DFT results

Q: What does hybrid DFT (HSE06) give for CsLiCdO2 (C2/m)?
A: The average volume per atom is 17.2 Å^3/atom.

Task: estimate the r²SCAN+U+rVV10 result for CsTl2MoCl8 (P2/m).
Answer: molybdenum 4d band centre (filled states only, valence band top at zero) -3.16 eV, number of 3p electrons per chlorine atom in filled states 5.4 and chlorine 3p band centre (filled states only, valence band top at zero) -2.57 eV

Q: What does DFT (r2SCAN) give for Mg5In2 (Ibam)?
A: The ρa(300 K) is 17 μΩ cm, the resistivity ρb at room temperature is 14 μΩ cm and the c-axis resistivity at room temperature is 16 μΩ cm.

Q: What does DFT (r2SCAN) give for Pd3AuBi2Sb6 (R-3)?
A: The Bi quadrupolar coupling constant CQ (absolute value) is 29.1 MHz, the Bi NQR frequency ν_NQR (highest line) is 4.85 MHz, the Vzz(Sb) is -8.29 ×10²¹ V/m², the (Vxx − Vyy)/Vzz at the Sb site is 0.91, the Sb quadrupolar coupling constant CQ (absolute value) is 109 MHz and the Sb NQR frequency ν_NQR (highest line) is 29.2 MHz.

Task: estimate the r²SCAN+rVV10 result for CuC4N2H4Cl2 (C2/m).
Answer: H quadrupolar coupling constant CQ (absolute value) 0.193 MHz, H NQR frequency ν_NQR (highest line) 0.148 MHz, Vzz(Cl) 11.9 ×10²¹ V/m², (Vxx − Vyy)/Vzz at the Cl site 0.44, Cl quadrupolar coupling constant CQ (absolute value) 23.6 MHz and Cl NQR frequency ν_NQR (highest line) 12.2 MHz

Q: What does DFT (r2SCAN) give for Ga2Se2S (Cc)?
A: The r.m.s. amplitude of vibration of gallium parallel to the a axis at 298 K is 0.109 Å, the rms displacement of Ga along the b axis at 298 K is 0.108 Å, the root-mean-square displacement of gallium along the c axis at 298 K is 0.103 Å, the r.m.s. amplitude of vibration of selenium parallel to the a axis at 298 K is 0.122 Å, the rms displacement of Se along the b axis at 298 K is 0.110 Å and the root-mean-square displacement of selenium along the c axis at 298 K is 0.130 Å.

Task: estimate the DFT (r2SCAN) result for Li5SnAs3 (C2/c).
Answer: plasma frequency 0.98 eV, √⟨v_F²⟩ 2.62 ×10⁵ m/s, ρλ 144 ×10⁻¹⁶ Ω m², ωp,min 0.69 eV, highest plasma frequency ωp in any direction 1.34 eV and resistivity × MFP along the best axis 84.9 ×10⁻¹⁶ Ω m²

Q: What does DFT (r2SCAN) give for Hf2PdSi2 (Immm)?
A: The formation energy per atom is -0.88 eV atom⁻¹.

Task: estimate the r²SCAN+rVV10 result for C14H8N6O2 (P2_1/c).
Answer: electron eff. mass (2° off the (100) normal) 3.6 mₑ, me* along b 12 mₑ and electron effective mass along a direction 2° from [001] 16 mₑ

Q: What does DFT (r2SCAN) give for HfZr2Ni3PdAs4 (Pm)?
A: The N_5d(EF) of Hf in states/(eV·Hf atom) is 0.19, the N_4d(EF) of Zr in states/(eV·Zr atom) is 0.21, the N_3d(EF) of Ni in states/(eV·Ni atom) is 0.17, the N_4d(EF) of Pd in states/(eV·Pd atom) is 0.067, the N_4s(EF) of As in states/(eV·As atom) is 0.005 and the N_4p(EF) of As in states/(eV·As atom) is 0.068.

Q: What does DFT (r2SCAN) give for La3Si2O8Cl (C2/c)?
A: The convex hull distance ΔE_hull is 0.0 meV per atom, the cohesion energy is 6.73 eV atom⁻¹ and the ρ_calc is 5.08 g/cc.

Task: estimate the r²SCAN+rVV10 with HSE06 band edges result for Bi4Si3O12(100) grown on BeO(11-20).
Answer: ΔEv (Bi4Si3O12 relative to BeO) 0.379 eV and ΔEc (Bi4Si3O12 relative to BeO) -4.38 eV

Q: What does hybrid DFT (HSE06) give for SnPtO4 (Fdd2) (remark: doubtful: it includes the strain energy of another functional's geometry)?
A: The mixing energy relative to PtO2 and SnO2 in the Pnnm structure is 3.771 meV per atom.

Task: estimate the hybrid DFT (HSE06) result for ordered BaMg0.5Cd0.5ZnAu2 (C222).
Answer: average volume per atom 24.6 Å^3/atom

Task: estimate the r²SCAN+rVV10 result for the (110) surface plane of AuSbTe (C2/c) (terminated by AuTe over Sb).
Answer: E_surf 0.39 J m⁻²

Q: What does r²SCAN+rVV10 give for ScIn2W2N4 (R-3m)?
A: The bulk modulus is 181 GPa.

In the lab, EuIn2As2 (P63/mmc) shows a saturation moment per atom of 1.4 μB (hexagonal, single crystal, in a saturating field, 5 K, SQUID magnetisation).
Task: estimate the revPBE result for EuIn2As2 (P6_3/mmc).
Answer: magnetization M 1.40 μB/atom

Q: What does r²SCAN+U+rVV10 shifted to the HSE06 gap give for Rb4MnSbCl12 (P4/mmm)?
A: The real part of the refractive index at 589 nm with the electric field perpendicular to c is 1.94 and the index of refraction along c at a wavelength of 589 nm is 1.96.

Task: estimate the optPBE-vdW result for PdGaO2 (P6_3/mmc) (remark: without LO-TO splitting).
Answer: highest-frequency Γ mode without LO–TO splitting 694 cm-1

Task: estimate the DFT (LDA) result for Ti2Cu7 (Fmmm) (using the Ti2Co7 cell parameters).
Answer: D(E) averaged from about 0.2 eV below to about 0.2 eV above EF 0.621 states/eV per atom

Task: estimate the BEEF-vdW result for Li12Ni9Al26Si (P-3m1).
Answer: average volume per atom 13.4 Å^3/atom

Experiment gives Tl2Sn2S5 (C2/c) a density of 5.73 g/cm³ (X-ray density, X-ray diffraction).
Q: What does r²SCAN+rVV10 give for Tl2Sn2S5 (C2/c)?
A: The ρ_calc is 5.72 g/cc, the E_hull (compound itself excluded from the hull) is 9 meV per atom and the cohesion energy is 3.49 eV atom⁻¹.

Q: What does DFT (r2SCAN) give for AgClF (C2/c)?
A: The convex hull distance ΔE_hull is 4 meV per atom, the cohesion energy is 2.61 eV atom⁻¹ and the ρ_calc is 4.47 g/cc.

Task: estimate the r²SCAN+SOC result for holes in Cu2ZnSiTe2Se2 (Fmm2) (remark: The undoped crystal's own electrons and holes change the coefficient by 10 μV/K or more up to 10¹⁹ per cm³ at 600 K and up to 10¹⁹ at 900 K, and the second set's often at heavier doping and lower temperature too. Those values, of which some even have their sign reversed, hang on the gap, and on giving electrons and holes the same relaxation time. r2SCAN usually makes a gap too narrow. HSE06 gives these bands a gap of 0.85 eV).
Answer: maximum S²σ/τ at room temperature 14 ×10¹⁰ W/(m K² s), maximum S²σ/τ at 600 K 37 ×10¹⁰ W/(m K² s) and maximum S²σ/τ at 900 K 59 ×10¹⁰ W/(m K² s)

Task: estimate the r²SCAN+U result for natisite-type Li2VSiO5.
Answer: closest Si–O contact distance 1.63 Å, closest V–O contact distance 1.64 Å and closest Li–O contact distance 2.04 Å

Q: What does rVV10 give for a nanosheet of La2GeI2 (P-3m1) (1 monolayer)?
A: The cleavage energy is 0.27 J m⁻².

Task: estimate the r²SCAN+rVV10 with HSE06 band edges result for the point defect v_Al in Ba2CaAl2P4 (C2/m) (under the most favorable growth conditions for the defect).
Answer: formation energy (charge +1, Fermi level at VBM) 1.46 eV, formation energy (charge 0, Fermi level at VBM) 1.85 eV, formation energy (charge -1, Fermi level at VBM) 1.96 eV, formation energy (charge -2, Fermi level at VBM) 3.11 eV and formation energy (charge -3, Fermi level at VBM) 4.27 eV

Task: estimate the r²SCAN+U result for AgNiPd2O6 (C2/m).
Answer: Ni magnetic moment 1.07 μB

Q: What does DFT (r2SCAN) give for Sr3Co4Si4 (I-43m) (remark: metallic, and in good metals electrons carry most of the heat)?
A: The Pugh ratio (K/G) is 1.35, the longitudinal speed of sound is 5.26 km s⁻¹, the transverse acoustic velocity is 3.21 km s⁻¹, the mean sound speed is 3.55 km s⁻¹, the Debye temperature (ΘD) is 404 K and the minimal lattice thermal conductivity (k_min) is 0.95 W m-1 K-1.

Q: What does r²SCAN+rVV10 give for Tl2Cu3FeTe4 (C222)?
A: The convex hull distance ΔE_hull is 2 meV per atom, the cohesion energy is 3.39 eV atom⁻¹, the ρ_calc is 7.77 g/cc and the heat of formation with spin-orbit effects included is -0.150 eV atom⁻¹.

Task: estimate the r²SCAN+rVV10 result for C34H32N4O8Zn2 (P-1).
Answer: bulk modulus 16 GPa

Q: What does r²SCAN+U shifted to the HSE06 gap give for distorted trirutile CrTa2O6?
A: The calculated onset energy in excess of the band gap Eg is 0.20 eV, the direct-transition absorption onset at α = 10 × 10⁴ cm⁻¹ is 1.64 eV and the ideal PCE at 0.5 μm absorber thickness (direct transitions only) is 25.9 %.